Calculated properties

[DFT (PBEsol)] Mn3VRh4 (Im-3m): longitudinal wave velocity of the polycrystalline aggregate = 5.795 km/s, polycrystalline transverse sound velocity = 2.989 km/s, Debye characteristic temperature from elastic data = 419.6 K
[DFT (PBEsol)] Ni5Si (Cmmm): longitudinal wave velocity of the polycrystalline aggregate = 6.467 km/s, polycrystalline transverse sound velocity = 3.277 km/s, Debye characteristic temperature from elastic data = 501.8 K
[DFT (PBEsol)] CdZnLa3 (Cmcm): longitudinal wave velocity of the polycrystalline aggregate = 2.937 km/s, polycrystalline transverse sound velocity = 1.665 km/s, Debye characteristic temperature from elastic data = 181.6 K
[MACE-MPA-0 (machine-learned potential)] CuRuHfSc (F-43m): longitudinal wave velocity of the polycrystalline aggregate = 4.575 km/s, polycrystalline transverse sound velocity = 2.285 km/s, Debye characteristic temperature from elastic data = 297.1 K
[DFT (PBEsol)] Ca2BrCl7 (P1): longitudinal wave velocity of the polycrystalline aggregate = 3.136 km/s, polycrystalline transverse sound velocity = 1.763 km/s, Debye characteristic temperature from elastic data = 195.8 K
[PET-OMat-S+D3(BJ) (machine-learned potential)] ZrIrSb (F-43m): longitudinal wave velocity of the polycrystalline aggregate = 4.817 km/s, polycrystalline transverse sound velocity = 2.535 km/s, Debye characteristic temperature from elastic data = 307.1 K; vs experiment: longitudinal speed of sound = 4.479 km/s (polycrystal, 97% dense, 295 K, ultrasonic measurement), transverse speed of sound = 2.486 km/s (polycrystal, 97% dense, 295 K, ultrasonic measurement), Debye temperature = 297 K (polycrystal, 97% dense, from elastic constants, from ultrasonic sound speeds)
[PET-OMAD-S (machine-learned potential)] RhAgK2Cl6 (Fm-3m): longitudinal wave velocity of the polycrystalline aggregate = 3.969 km/s, polycrystalline transverse sound velocity = 1.837 km/s, Debye characteristic temperature from elastic data = 213.1 K
[DFT (PBEsol)] ordered Ba3.5Ca0.5Cd (P1): longitudinal wave velocity of the polycrystalline aggregate = 2.348 km/s, polycrystalline transverse sound velocity = 1.393 km/s, Debye characteristic temperature from elastic data = 127.5 K